Computed values

formula	space group	case	expt.	method	remark	result
Pb_Ge or Pb_Si at the Si0.5Ge0.5/Si(111) interface	-	1.95×10¹⁴ per cm²	-	HSE06	the alloy is an ordered stand-in	energy relative to the main interface site (in place of Si, in the interior of Si) 0.05 eV; energy relative to the main interface site (in place of Si, in the first atomic layer of Si) 0.00 eV; energy relative to the main interface site (in place of Ge, in the interior of Si0.5Ge0.5) 0.08 eV
CaCuO2	Cmcm, orthorhombic	-	-	r2SCAN	-	energy above hull 19 meV/atom; cohesive energy 4.91 eV/atom; density 4.52 g/cm³
Fe3Al3Ge2	P-1	-	-	PBEsol+DMFT at 600 K with a fixed double counting	-	magnetic ions' share of the states at the poorer edge of the gap by DMFT, taken as 0 if there is no gap or a wide band sets it 0.00 %; mean lasting moment of the Fe atoms by DMFT 0.50 μB
MnAl6C5	P2/c, monoclinic	-	-	r2SCAN	-	calculated band gap 0.91 eV
Ca5Ga4Al	P4/mmm, tetragonal	-	-	r2SCAN	-	unscreened plasma energy of free electrons 6.28 eV; least unscreened plasma energy over polarisations 6.05 eV; lowest plasmon 11.39 eV; plasmonic quality −ε1/ε2 at 633 nm 0.78; sunlight absorbed by an opaque piece 32 %; daylight through a 10 nm film 38 %
SrGa2O4	P21/c, monoclinic	missing O atom (v_O), site 4e at 0.23 0.75 0.29	-	HSE06	further charges may be stable	transition level above valence band (+2/0) 2.84 eV; transition level below conduction band (+2/0) 2.10 eV
La2MnVO6	P21/c, monoclinic	-	-	r2SCAN+U	-	rms displacement at 298 K (V, a) 0.067 Å; rms displacement at 298 K (V, b) 0.073 Å; rms displacement at 298 K (V, c) 0.066 Å; rms displacement at 298 K (O, a) 0.090 Å; rms displacement at 298 K (O, b) 0.095 Å; rms displacement at 298 K (O, c) 0.092 Å
H5As3O10	P-1, triclinic	-	-	r2SCAN+rVV10	-	bulk modulus 32 GPa
CsKZn2As2	P-3m1, trigonal	(11-20) face, 4.2 Å film	-	PBEsol	-	surface electron affinity 1.83 eV
TaFe4Ir	F-43m, cubic	-	-	r2SCAN	-	permittivity at 633 nm (ε1) 1.7; permittivity at 633 nm (ε2) 32
Fm-3m NiSi2(111) on C2/c Bi2Ti4O11(20-1)	-	-	-	r2SCAN+rVV10 with HSE06 band edges	this method failed a lab check: a barrier's change between two metals on one substrate	electron barrier 0.55 eV; hole barrier 3.01 eV
PS3F	Pc	-	-	r2SCAN+rVV10 and r2SCAN	signs depend on the cell's orientation	piezoelectric stress coefficient (e31) -0.01 C/m²; piezoelectric stress coefficient (e32) -0.01 C/m²; piezoelectric stress coefficient (e33) 0.08 C/m²; piezoelectric stress coefficient (e35) -0.02 C/m²
Li2WO3(TeO3)	P21/c, monoclinic	-	volume 12.21 Å³/atom (293 K, diffraction)	r2SCAN	-	volume 12.2 Å³/atom
Hf3CAs	Cmcm	-	-	r2SCAN	-	plasma frequency 3.32 eV; rms Fermi velocity 4.44 ×10⁵ m/s; resistivity times mean free path 20.9 ×10⁻¹⁶ Ω m²; lowest plasma frequency 2.75 eV; highest plasma frequency 4.17 eV; resistivity times mean free path along best axis 13.5 ×10⁻¹⁶ Ω m²
alpha-PdBi2	C2/m, monoclinic	(001) face	-	r2SCAN	-	surface energy 0.41 J/m2
NiZn on diamond(110)	-	-	-	r2SCAN	-	interface energy 4.26 J/m²
MoSeS	P-3m1, trigonal	-	-	r2SCAN+D4	-	bulk modulus 49 GPa
CuScSe2	Pnma	-	-	HSE06	-	calculated least direct gap 1.93 eV; calculated band gap with spin-orbit coupling 1.70 eV
amorphous Ta67Si33 oxide	-	-	-	r2SCAN+rVV10	a learned potential made the glass	density 5.79 g/cm³
ScInTe3	Cmc21, orthorhombic	substitutional F on the Te site (F_Te), site 4a at 0 0.4 0.69, in the growth that favours it most	-	r2SCAN+rVV10 with HSE06 band edges	-	formation energy with Fermi level in mid gap 1.30 eV
Rh4PdPt5	P4/mmm, tetragonal	-	-	r2SCAN	-	states at the Fermi level 1.28 per eV per atom
gamma-TiAl	P4/mmm, tetragonal	+3% shear strain between [110] and [001]	unstrained TiAl (phase not stated): band gap 0 eV (metallic, no gap)	LDA (VWN)	-	calculated band gap 0.00 eV
amorphous Sn52In38Si10 oxide	-	-	-	r2SCAN+rVV10	a learned potential made the glass	Cahill-Pohl minimum thermal conductivity at 300 K 0.93 W/(m K); Cahill-Pohl minimum thermal conductivity at high temperature 1.0 W/(m K); longitudinal speed of sound 5.09 km/s; transverse speed of sound 2.60 km/s
Li5Se	P-62m, hexagonal	on the lattice of Ag5Se	-	vdW-DF2	-	density of states within about 0.2 eV of the Fermi level 0.392 states/eV per atom